DFT results

| formula | space group | system | method | remark | calculated energy band gap [eV] | observed |
|---|---|---|---|---|---|---|
| CaO6Pt3 | Cmmm | - | HSE | - | 1.15 | - |
| AcBr6In2K | R3 | - | HSE | - | 3.98 | - |
| Bi2WO6 | C2/m | - | HSE | - | 3.20 | - |
| FeMgO14P4V | P1 | - | HSE | - | 2.35 | - |
| La3CuGeSe7 | P63 | - | HSEsol | - | 2.14 | band gap 2.0 eV (hexagonal, approximate value) |
| Ge4IrPd2 | P-1 | -1% axial strain in the [001] direction | GGA-PBEsol | doubtful: it relaxed to a cell whose proportions differ from the given one's by over 8% | 0.00 | - |
| niobium diselenide (NbSe2) | P-6m2 | - | HSE | - | 0.00 | NbSe2 (P63/mmc): band gap 0 eV (a metal, no gap) |
| As2Ba3S8 | P-3m1 | -1.5% (0001) biaxial strain | BLYP | - | 1.09 | - |
| Cu5In3 | Pm | - | r²SCAN | - | 0.00 | - |
| Pb2Ti3SnW3O18 | P-1 | - | G0W0 with spin-orbit coupling | - | 3.19 | - |
| Ca6Si2O | P21/c | - | HSE | - | 0.77 | - |
| CaGeO3 | C2/c | - | HSE | - | 4.95 | - |
| BBiS4Sr | C2/m | +1.2% (100) biaxial strain | HSE | - | 2.63 | - |
| AlGa2Li3O6(010) slab | Cm | d_slab = 13.8 Å | GGA-PBEsol | - | 1.67 | - |
| cotunnite hafnium oxide | - | - | HSE | - | 4.97 | HfO2 (phase not stated): band gap 5.6 eV |
| Ba4Bi2O | P2_1/m | - | HSE | - | 1.08 | - |
| bismuthinite (Bi2S3) | Pnma | on the r2SCAN+rVV10 structure | CAM-B3LYP | - | 4.35 | band gap 1.3 eV (orthorhombic) |
| KRuIO6 | P312 | - | HSE | - | 1.87 | - |
| Tb2S3 | Pnma | - | HSE | 4f levels left out | 1.49 | - |
| sodium tetrafluorobromate (NaBrF4) | I-4 | - | HSE12 | - | 5.82 | - |
| AuBiNi | F-43m | - | HSE | - | 0.00 | - |
| NSr3 | R-3c | - | r²SCAN | - | 0.00 | - |
| Hf5N4 | I4/m | -1.2% (110) biaxial strain | r²SCAN | - | 0.00 | - |
| lanthanum oxyorthosilicate (La2SiO5) | C2/c | biaxially strained by +3% in the (001) plane, cell otherwise fixed | HSE12s | - | 5.71 | La2SiO5 (P21/c): optical gap 4.94 eV (undoped, indirect Tauc plot, diffuse reflectance) |